Simulation summary

r2SCAN run on AlNa3P2 (Ibam, no. 72) finished: shear modulus of elasticity = 18 GPa, modulus of elasticity in tension = 45 GPa
LDA run on ordered Sn0.375Si0.625 (P-4m2, no. 115) (remark: doubtful: the gap is so narrow that the bands may be inverted) finished: orientationally averaged effective hole mass (harmonic average) = 0.148 m_0
r2SCAN run on GaLiGe (P63mc, no. 186) finished: formation energy from the elements = -0.3 eV/atom
revPBE run on GaB2As3 (Imm2, no. 44), (001) plane strained biaxially by +0.5% finished: orientationally averaged effective hole mass (harmonic average) = 0.202 m_0, E_strain = 0.528 meV per atom, mean in-plane normal stress in the tension-positive convention = 0.962 GPa
HSE06 defect energies with mass action run on solid solution of 40 mol% MoS2 in WS2, Nb-doped at a level of 10^20.55 cm⁻³, grown under hydrogen (10^−2 bar, 1100 °C, anion share 0.85) and thermally annealed at 500 °C (remark: hydrogen from H2 or its compound with the anion, whichever gives it the lower chemical potential; in holes, at the solubility limit) finished: doping limit in cm⁻³ (log10) = 20.68
GW (G₀W₀@PBE) run on alpha-SnSe (Pnma), +1.5% uniaxial strain along [100] (remark: doubtful: the k-points may have missed a band edge, or a crossing of bands) finished: calculated band-gap energy = 0.7 eV; vs observed: unstrained SnSe (B29, Pnma): band gap = 0.88 eV
r2SCAN+rVV10 run on HgLi2O2 (I4/mmm, no. 139) finished: largest principal effective mass of holes = 2.62 m_0, VB1–VB2 splitting at the VBM = 0.81 eV, minimum interband spacing to the next-higher band over near-edge electron states = 3.03 eV, smallest energy separation to the next band among states near the valence band maximum = 0.00 eV, abs(E_c↑ − E_c↓) = 0.00 eV, absolute VBM offset between spin channels = 0.00 eV
PBE run on 321 MAX phase Nb3CAs2 finished: calculated band-gap energy = 0.0 eV
SCAN run on B1 RbCl, pressurized to 2 GPa finished: calculated band-gap energy = 5.9 eV; vs observed: RbCl (rocksalt, Fm-3m) at ambient pressure: band gap = 8.2 eV (80 K, direct, Γ15(3/2)-Γ1 interband threshold, optical absorption)
r2SCAN run on AlIrTi (P-62m, no. 189) finished: formation energy from the elements = -0.9 eV/atom
HSE06@PBE run on ordered InGa0.5Al0.5O3 (Cm, no. 8) finished: calculated direct band gap = 3.517 eV
r2SCAN run on Al2RuLi (Fm-3m, no. 225) finished: ρ = 5.01 g/cm³, cohesive energy of the solid = 4.28 eV/atom, N(E_F) = 0.366 per eV per atom
r2SCAN+rVV10 run on Al2BeTe4 (I-4, no. 82) finished: net spin moment = 0.0 μB/atom
r2SCAN run on ordered In0.5Ga0.5P0.25Sb0.75 (C2, no. 5) (remark: doubtful: so small a gap may close between the k-points) finished: calculated band-gap energy = 0.1 eV
PBEsol run on Al3NiCoRu (P4mm, no. 99) finished: electrical resistivity at 300 K = 10 μΩ-cm
a calculation of effective masses (r2SCAN on HSE06's structure, without spin-orbit coupling) run on CdLi5O3 (P21/m, no. 11) (remark: or more) finished: electron effective mass in the heaviest direction = 50 m_0, largest principal effective mass of holes = 50 m_0
PBE run on VSrCsO4 (P21/m, no. 11) finished: calculated smallest valence-to-conduction band separation at the same k-point = 4.00 eV
PBE run on ReRb2N3 (Cmcm, no. 63) finished: ρ = 4.79 g/cm³, cohesive energy of the solid = 4.50 eV/atom
r2SCAN+U run on Mn2O3 (Cc, no. 9) finished: ρ = 5.06 g/cm³, E_compound − E_competing phases = 49 meV per atom; vs observed: Mn2O3 (phase not stated): density = 4.8 g/cm³
HSE06 run on Na2ZnSe2O6 (R-3, no. 148) finished: calculated smallest valence-to-conduction band separation at the same k-point = 5.83 eV
r2SCAN+rVV10 run on MnPTe3 (R-3, no. 148) finished: largest site-resolved magnetic moment = 4.38 Bohr magnetons, magnetisation μ_0M = 0.00 T, lowest energy among non-FM spin configurations, referenced to FM = -41 meV per magnetic atom
r2SCAN run on Pt3Ba8 (R-3, no. 148) finished: hyperbolic bandwidth = 0.00 eV, C* (CIE L*C*h) = 12, L* = 69, a* (redness/greenness) = 1, CIE 1976 colour parameter b* = 12, minimum plasma energy over polarizations = 1.21 eV
isotropic Eliashberg theory in PBEsol run on Tc2AcSi2 (I4/mmm, no. 139) finished: isotropic Eliashberg T_c = 2.6 K
PBEsol run on AlCuPt (P3m1, no. 156) finished: near-Fermi-level density of states (DOS, window half-width ≈ 0.2 eV) = 0.445 states/eV per atom, mean magnitude of the group velocity on the Fermi surface = 6.974 10⁵ m/s, arithmetic mean of the Voigt and Reuss shear moduli = 58.96 GPa, Young's modulus (Voigt–Reuss–Hill average) = 158.5 GPa, c11 = 235.5 GPa, c12 = 127.2 GPa
PBE+D3(BJ) run on orthorhombic WTe2, sheet, 2 layers thick finished: cleavage energy E_cl = 0.6 J m⁻²
r2SCAN run on Mg2GeO4 (Imma, no. 74) finished: electron effective mass for density of states calculations = 0.34 m_0, lightest principal electron mass = 0.31 m_0, electron effective mass in the heaviest direction = 0.37 m_0, interband spacing to the next-higher band at the electron band edge = 1.64 eV, density of states effective mass of holes m_dh = 7.49 m_0, minimum eigenvalue of the hole effective-mass tensor = 1.92 m_0
phonons alone in r2SCAN, at 300 K run on AgTcSc2 (P4/mmm, no. 123) finished: electron λ_mfp (300 K, r2SCAN) = 10.1 nm
r2SCAN run on face-centered cubic Pt, +1.2% [110]/[001] shear strain finished: near-Fermi-level density of states (DOS, window half-width ≈ 0.2 eV) = 1.735 states/eV per atom, mean magnitude of the group velocity on the Fermi surface = 4.293 10⁵ m/s, free-carrier plasma energy averaged over all directions = 8.841 eV, direction-averaged ρλ = 3.679 10⁻¹⁶ Ω m², E_strain = 0.370 meV per atom, shear stress component = 0.752 GPa; vs observed: unstrained Pt (Fm-3m): plasma energy = 6.6 eV (300 K, infrared Drude fit)
r2SCAN+rVV10 run on β-BiI finished: electron effective mass for density of states calculations = 0.38 m_0, lightest principal electron mass = 0.11 m_0, electron effective mass in the heaviest direction = 2.27 m_0, interband spacing to the next-higher band at the electron band edge = 0.63 eV, density of states effective mass of holes m_dh = 1.54 m_0, minimum eigenvalue of the hole effective-mass tensor = 0.52 m_0; vs observed: electron mass = 0.15 m_e (2.6e+18 carriers per cm³, in the basal plane, Shubnikov-de Haas cyclotron mass)
derived from perturbation theory for the dielectric response (r2SCAN) run on AgZn2InTe4 (I-42m) finished: maximum principal refractive index n_max = 2.96, average Born effective charge of In = 2.74 e
PBEsol run on alpha-GaF3 finished: arithmetic mean of the Voigt and Reuss shear moduli = 45.41 GPa, Young's modulus (Voigt–Reuss–Hill average) = 98.78 GPa, c11 = 85.55 GPa, c12 = -17.52 GPa, c13 = 35.99 GPa
PBE run on NiCoMn2 (P4/mmm, no. 123) finished: ρ = 7.80 g/cm³, E_compound − E_competing phases = 76 meV per atom, cohesive energy of the solid = 4.41 eV/atom, N(E_F) = 0.66 per eV per atom